Calculated properties

Task: estimate the r²SCAN result for ZrNb3Ru4 (space group Pmmm).
Answer: energy above hull 81 meV/atom, cohesive energy 6.60 eV/atom, states at Fermi level 1.05 per eV per atom, unenhanced Sommerfeld coefficient 19.68 mJ/(mol K²) and density 9.93 g/cm³

Q: What does r²SCAN give for BaNb2N4 (space group Cc)?
A: The vibrational entropy (50 K) is 21.7 J/(mol K), the vibrational entropy (100 K) is 54.6 J/(mol K), the vibrational entropy (200 K) is 114.1 J/(mol K), the vibrational entropy (298 K) is 161.7 J/(mol K), the vibrational entropy (600 K) is 264.6 J/(mol K) and the vibrational entropy (1000 K) is 349.3 J/(mol K).

Task: estimate the PBEsol+DMFT result for MnCu4S5 (space group I-4) (+2% biaxial strain in the (001) plane, other dimensions held).
Answer: electronic heat capacity coefficient γ 25.97 mJ/(mol K²)

Task: estimate the r²SCAN result for Hf2NbGa (space group P4/mmm).
Answer: energy above hull 92 meV/atom, cohesive energy 5.76 eV/atom, states at Fermi level 0.94 per eV per atom, unenhanced Sommerfeld coefficient 8.92 mJ/(mol K²), density 11.28 g/cm³ and formation energy with spin-orbit coupling -0.269 eV/atom

Task: estimate the r²SCAN result for Y2RhAuC (space group P4/mmm).
Answer: energy above hull 14 meV/atom, cohesive energy 5.68 eV/atom, states at Fermi level 0.27 per eV per atom, unenhanced Sommerfeld coefficient 3.20 mJ/(mol K²), density 8.50 g/cm³ and formation energy with spin-orbit coupling -0.742 eV/atom

Task: estimate the r²SCAN result for La2AlGe3 (space group Pmm2).
Answer: energy above hull 54 meV/atom, cohesive energy 4.58 eV/atom, states at Fermi level 0.55 per eV per atom, unenhanced Sommerfeld coefficient 7.74 mJ/(mol K²) and density 6.06 g/cm³

Task: estimate the r2SCAN+U result for V2SiO4 (space group Fd-3m).
Answer: isochoric heat capacity (50 K) 6.3 J/(mol K), isochoric heat capacity (100 K) 33.6 J/(mol K), isochoric heat capacity (200 K) 87.5 J/(mol K), isochoric heat capacity (298 K) 119.0 J/(mol K), isochoric heat capacity (600 K) 156.1 J/(mol K) and isochoric heat capacity (1000 K) 167.3 J/(mol K)

Task: estimate the r²SCAN result for HfNb2C3 (space group Immm).
Answer: energy above hull 3 meV/atom, cohesive energy 7.81 eV/atom, states at Fermi level 0.29 per eV per atom, unenhanced Sommerfeld coefficient 4.08 mJ/(mol K²), density 9.54 g/cm³ and formation energy with spin-orbit coupling -0.797 eV/atom

In the lab, MnGe (P213) shows a Sommerfeld coefficient of 16 mJ/(mol K²).
Task: estimate the PBEsol+DMFT result for MnGe (space group P2_13).
Answer: electronic heat capacity coefficient γ 32.72 mJ/(mol K²)

Q: What does PBEsol+DMFT give for Ti2W7 (space group P-3m1)?
A: The electronic heat capacity coefficient γ is 17.748 mJ/(mol K²).

Task: estimate the r²SCAN result for CoPd4Pt4 (space group I4/mmm).
Answer: energy above hull 18 meV/atom, cohesive energy 4.93 eV/atom, states at Fermi level 0.94 per eV per atom, unenhanced Sommerfeld coefficient 19.98 mJ/(mol K²), density 15.77 g/cm³ and formation energy with spin-orbit coupling -0.056 eV/atom

Task: estimate the PBEsol+DMFT result for the (11-20) surface of Ni5Cu (space group P-6m2) (3.7 Å film).
Answer: electronic heat capacity coefficient γ 166.80 mJ/(mol K²)